Calculated properties

crystal & space group & case & measured & method & result \\
\hline
orthorhombic yttrium zinc selenide Y$_5$Zn$_2$Se$_2$ & Cmce & - & - & r²SCAN & formation energy relative to the convex hull 78 meV/atom; cohesion energy 4.20 eV per atom; density of states at the Fermi level 0.69 per eV per atom; Sommerfeld parameter γ from the bare DOS at E$_F$ 14.58 mJ/(mol K²); volumetric mass density 5.56 g/cm³ \\
tetragonal scandium copper oxide ScCu$_2$O$_4$ & I4$_1$/a & - & - & PBEsol+DMFT & linear specific heat coefficient γ 28.021 mJ/(mol K²) \\
NiSi & P4/nmm & - & NiSi (Pnma): Sommerfeld coefficient 1.73 mJ/(mol K²) & PBEsol+DMFT & linear specific heat coefficient γ 1.434 mJ/(mol K²) \\
HfZrNiSi3 & Amm2 & same cell size and shape as HfTiNiSi3 & - & PBEsol+DMFT & linear specific heat coefficient γ 7.482 mJ/(mol K²) \\